First-principles data

| formula | symmetry | case | theory | remark | volume [Å³ per atom] | experimental value |
|---|---|---|---|---|---|---|
| La<sub>2</sub>AgZn<sub>7</sub> | P-4m2 | - | DFT-r2SCAN | - | 19.7 | - |
| VSi<sub>28</sub>C<sub>3</sub> | I-43m | - | B3LYP | - | 18.6 | - |
| GeF4 | C2/c | - | r2SCAN+D3(BJ) | doubtful | 13.9 | GeF4 (I-43m): volume = 16.50 Å³/atom (diffraction) |
| V<sub>2</sub>CO | R3m | - | DFT-r2SCAN | - | 9.1 | - |
| BaCF | C2/m | - | DFT-r2SCAN | - | 21.5 | - |
| CoZnSb<sub>6</sub> | C2/m | - | r2SCAN+rVV10 | - | 25.4 | - |
| USn<sub>3</sub> | P4/mmm | +1.5% biaxial strain in the (110) plane | DFT-PBEsol | - | 24.1 | unstrained USn3 (Pm-3m): volume = 24.75 Å³/atom (diffraction) |
| Cu<sub>3</sub>Ni<sub>3</sub>Sn<sub>2</sub> | Fmmm | - | DFT (LDA) | - | 12.6 | - |
| Ir<sub>2</sub>MoO<sub>7</sub> | P2<sub>1</sub>/c | - | r2SCAN+rVV10 | - | 11.0 | - |
| ZrPd<sub>2</sub>Zn | I4/mmm | - | AM05 | - | 15.7 | - |
| PbGe<sub>2</sub>Si<sub>5</sub> | Pmm2 | +2.4% uniaxial strain along [001] | DFT-r2SCAN | - | 23.0 | - |
| LuBi | Pm-3m | - | DFT-PBEsol | - | 26.9 | - |
| ZrGeO<sub>4</sub> | C222<sub>1</sub> | - | rigid-ion Morse (force field) | - | 26.6 | ZrGeO4 (I41/a): volume = 10.41 Å³/atom (diffraction) |
| CuPN<sub>2</sub> | I-42d | +0.8% uniaxial strain along [001] | AM05 | - | 9.6 | - |
| TlNi2S2 | I4/mmm | no spin | DFT-r2SCAN | - | 18.2 | TlNi2S2 (I4/mmm): volume = 18.36 Å³/atom (diffraction) |
| BSi<sub>2</sub>As | I-42d | +1% biaxial strain in the (100) plane | MACE-MPA-0 (machine-learned potential) | - | 16.3 | - |
| C<sub>8</sub>H<sub>9</sub>BrN<sub>2</sub>O | P2<sub>1</sub> | - | r2SCAN+rVV10 | - | 9.8 | volume = 10.52 Å³/atom (296 K, diffraction) |
| NaLaTi<sub>2</sub>O<sub>6</sub> | Cmcm | - | DFT-r2SCAN | - | 11.6 | - |
| MgTiRhAl | F-43m | - | DFT-r2SCAN | - | 15.1 | - |
| TiO | P-62m | - | DFT-r2SCAN | - | 10.3 | TiO (Fm-3m): volume = 9.89 Å³/atom (diffraction) |
| ordered Hf<sub>0.5</sub>Zr<sub>1.5</sub>Ag | P4mm | - | vdW-DF3-opt1 | - | 20.5 | - |
| Ni<sub>2</sub>ZrGe | P6<sub>3</sub>/mmc | - | DFT-r2SCAN | - | 14.2 | - |
| ordered Sr<sub>0.75</sub>Ca<sub>0.25</sub>S | Pm-3m | - | DFT-HSE06 | - | 26.5 | - |
| La<sub>3</sub>SnO<sub>2</sub> | I4/mmm | - | DFT-r2SCAN | - | 23.8 | - |